Simulation summary

Au2ZnSnTe4 [I-42m, no. 121] | PBEsol | V/N: 30.9 Å³/atom
KTaO3 [Pm-3m, no. 221], ε_biax = +2.4% in the (001) plane | PBEsol | lowest optical phonon frequency at Γ (imaginary shown as negative): -192.9 1/cm
LiH2PO4 [Fdd2, no. 43] | PBEsol | V/N: 9.1 Å³/atom; vs lab value: LiH2PO4 (Pna21): volume = 10.29 Å³/atom (diffraction)
W [Im-3m, no. 229] | LDA | density of states within about 0.4 eV of the Fermi energy: 0.483 states/eV per atom | isotropically averaged Drude plasma energy: 8.140 eV | ρ0λ averaged over transport directions: 7.402 10⁻¹⁶ Ω m²; vs lab value: plasma energy = 7 eV (infrared surface-wave interferometry); W (Im-3m): product of resistivity and mean free path = 10.1 10⁻¹⁶ Ω m² (film, by Fuchs' model, Fuchs-Sondheimer fit of resistivity against thickness)
KNi2Se2 [I4/mmm, no. 139] | r2SCAN+rVV10 | ρ: 5.30 g/cm^3 | E_coh per atom: 3.86 eV/atom | electronic density of states at the Fermi level N(EF): 0.513 per eV per atom
zincblende ZnS | the Wannier-Mott model (on r2SCAN's masses and permittivity) | computed excitonic binding energy entering the optical bandgap: 0.06 eV
AlB2-type TiB2 [P6/mmm, no. 191] | PBEsol | V/N: 8.4 Å³/atom; vs lab value: volume = 8.59 Å³/atom (diffraction)
Be2AlB2 [P-3m1] | r2SCAN | computed E_gap: 0.00 eV
Ba2TaMoO6 [Fm-3m, no. 225] | r2SCAN+U | saturation magnetic polarisation Js: 0.00 T
MgPb3S4 [Pm-3m] | PW91 | density of states within about 0.4 eV of the Fermi energy: 0.030 states/eV per atom
ScZrPt [Fmmm, no. 69] | r2SCAN | ρ: 8.92 g/cm^3 | energy relative to the most stable decomposition products: 94 meV atom⁻¹ | E_coh per atom: 5.98 eV/atom | electronic density of states at the Fermi level N(EF): 0.65 per eV per atom
B2 CoAl [Pm-3m, no. 221], ε_biax = +0.75% in the (111) plane | BLYP | computed E_gap: 0.00 eV; vs lab value: unstrained CoAl (Pm-3m): band gap = 0 eV (metallic, no gap)
AgHgGaSe3 [C2221, no. 20] | r2SCAN with spin-orbit coupling | αR (CBM, r2SCAN): 0.12 eV Å | fraction of the CBM spin texture along a single axis (r2SCAN): 51 % | overall single-axis fraction of the CBM spin texture (r2SCAN): 51 % | r2SCAN VBM valley splitting: 0.000 meV
PbAlSnBr7 [P3] | optB86b-vdW | V/N: 35.2 Å³/atom
Rh2BiAs [Pmn21, no. 31] | isotropic Eliashberg theory in r2SCAN | Tc obtained from the isotropic Eliashberg equations with the r²SCAN functional: 1.3 K
MgHg2S3 [I-4m2] | PBEsol (remark: without LO-TO splitting) | highest optical phonon frequency at Γ: 345 1/cm